First-principles data

[evGW0 from r2SCAN] cubic boron arsenide: evGW0 direct band gap = 4.38 eV; vs experimental value: smallest direct gap = 4.12 eV (zinc blende, 300 K, spectroscopic ellipsometry)